Computed values

At the r2SCAN level, Tm4GaS2 in No. 63 shows a volume per atom of 22.6 Å3/atom.
At the r2SCAN level, TlRa2SbO6 in No. 225 shows a thallium 6s occupation number per atom of 0.8, a thallium 6s band centre (filled states only, Fermi level at zero) of -5.85 eV, a thallium 6p occupation number per atom of 0.8, a thallium 6p band centre (filled states only, Fermi level at zero) of -3.67 eV, an antimony 5s occupation number per atom of 0.7 and an antimony 5s band centre (filled states only, Fermi level at zero) of -7.41 eV.
At the r2SCAN level, ScMn6Sn4Ge2 in P6/mmm shows a tin 5p occupation number per atom of 2.9, a tin 5p band centre (filled states only, Fermi level at zero) of -3.50 eV, a germanium 4s occupation number per atom of 1.5, a germanium 4s band centre (filled states only, Fermi level at zero) of -9.37 eV, a germanium 4p occupation number per atom of 3.3 and a germanium 4p band centre (filled states only, Fermi level at zero) of -3.64 eV.
According to MACE-MPA-0 (machine-learned potential), ZnSc2HfO6 in No. 148 has a wavenumber of the lowest-lying optical phonon at the Brillouin zone centre (negative if imaginary) of 114.3 1/cm.
According to r2SCAN, K5AmO6 in C2/m has a magnetization of 0.11 T.
According to r2SCAN, Li3Ca2PaS6 in No. 12 has a single-crystal elastic constant C11 of 94.3 GPa, a single-crystal elastic constant C12 of 27.9 GPa, a single-crystal elastic constant C13 of 20.2 GPa, a single-crystal elastic constant C22 of 82.6 GPa, a single-crystal elastic constant C23 of 16.1 GPa and a single-crystal elastic constant C33 of 66.4 GPa.
According to r²SCAN+rVV10 with HSE06 band edges, the point defect Va_S in MgCd4S5 in No. 160 (3a (0, 0, 0.15)) has a (0/+2) charge transition level above the VBM of 1.03 eV and a (0/+2) charge transition level below the CBM of 1.36 eV.
According to PBEsol+DMFT at 600 K with a fixed double counting, paramagnetic, Co2TaAl in Fm-3m (double counting: fixed, bands: pbesol, kelvin: 600) has a paramagnetic DMFT band gap of 0.0 eV, a mass renormalisation factor within DMFT of 1.90, a DMFT Sommerfeld coefficient Cel/T per formula unit of 19.8 mJ/(mol K²), a maximum single-axis long-lived local moment of the paramagnetic phase from DMFT of 0.50 Bohr magnetons and a largest instantaneous local magnetic moment along one axis from DMFT of 1.45 Bohr magnetons.
According to r2SCAN, AlNbO4 in I41md has a volume per atom of 10.3 Å3/atom.
According to HSE06, GdScS3 in No. 62 has a calculated smallest valence-to-conduction band separation at the same k-point of 2.91 eV. In experiments on it, the band gap is 2.1 eV (optical band gap).
According to r2SCAN, BaIrIn3 in No. 221 has a single-crystal elastic constant C11 of 169 GPa, a single-crystal elastic constant C12 of 20.4 GPa and a single-crystal elastic constant C44 of 15.5 GPa.
According to HSE06, Th4UO10 in No. 166 has a calculated smallest valence-to-conduction band separation at the same k-point of 2.66 eV.
According to r2SCAN, BaAg2SiS4 in I222 has an electron effective mass me* along the a direction of 0.23 m_e, a me* along b of 0.29 m_e and an electron effective mass along [001] of 0.45 m_e.
According to r2SCAN, Y3MnAu5 in R-3 has a DOS(EF) (with SOC) of 0.55 per eV per atom.
At the r²SCAN+U+rVV10 level, BiV3O6 in P63/mcm shows a theoretical density of 6.53 g cm⁻³ and a ΔE vs. competing phases of 218 meV per atom.
According to r2SCAN, Ag6MnSe4 in No. 121 has a principal EFG component Vzz at the Mn site of -0.12 ×10²¹ V/m², a ηQ(Mn) of 0.14, a magnitude of e²qQ/h at the Mn site of 0.988 MHz, a highest-frequency Mn NQR line of 0.295 MHz, a principal EFG component Vzz at the Se site of -2.52 ×10²¹ V/m² and a ηQ(Se) of 0.28.
According to r²SCAN+rVV10, PtSeS in No. 11 (temperature: 600 K) has a median group speed of heat-carrying modes in the direction of best heat conduction of 2.2 km/s and a τ_median of heat carriers along the axis of largest κ of 17 ps.
At the r²SCAN+rVV10 level, C8H12N2O5 in P-1 shows a first-neighbor distance r(H–N) of 1.02 angstrom, a first-neighbor distance r(C–H) of 1.08 angstrom and a first-neighbor distance r(C–O) of 1.21 angstrom.
According to r2SCAN, Ti2HfC in No. 194 has an electronic density of states near the Fermi level (within about 0.2 eV) of 0.598 states/eV per atom, a VRH shear modulus G of 71.91 GPa, a modulus of elasticity (Hill average) of 183.9 GPa, a C11 of 270.4 GPa, a C12 of 113.1 GPa and a C13 of 64.92 GPa.
At the PBEsol level, Ca2PdSn in No. 123 (remark: without LO-TO splitting) shows a maximum zone-center phonon frequency (no LO-TO splitting) of 198 1/cm.
At the HSE06+SOC level, hole transport in AgSbTeO6 in No. 163 shows a Seebeck coefficient α for a doping density of 1e+18/cm³ at 600 K of 810 μV K⁻¹, a Seebeck coefficient α for a doping density of 1e+19/cm³ at 600 K of 612 μV K⁻¹, a Seebeck coefficient α for a doping density of 1e+20/cm³ at 600 K of 413 μV K⁻¹ and a Seebeck coefficient α for a doping density of 1e+21/cm³ at 600 K of 212 μV K⁻¹.
At the r2SCAN level, indium vanadate-V shows a theoretical density of 5.766 g cm⁻³, a nearest-neighbor distance averaged over all atoms of 1.839 angstrom, a length of lattice vector a of 4.745 angstrom, a lattice parameter b of 5.636 angstrom, a c of 4.953 angstrom and a ∠(a, c) of the conventional cell of 92.21 degrees. Experiment gives InVO4 (phase not stated) a density of 4.61 g/cm³ (crystalline phase).
According to r²SCAN+rVV10, C10H8Dy2N4O14S in No. 15 has an in-plane electron effective mass of 5.0 m_e, a conduction-band density-of-states effective mass of 5.8 m_e, a Nc at 300 K of 3.5e+20 per cm³, an energy difference between the first and second conduction bands of 0.00 eV, a hole mass of 3.9 m_e and an intralayer hole effective mass of 2.7 m_e.
According to r2SCAN, Y3Mg2RhIr2In in No. 38 has a spectral extent of optical hyperbolicity of 0.00 eV and a mean interband ε″ (800–2500 nm) of 39.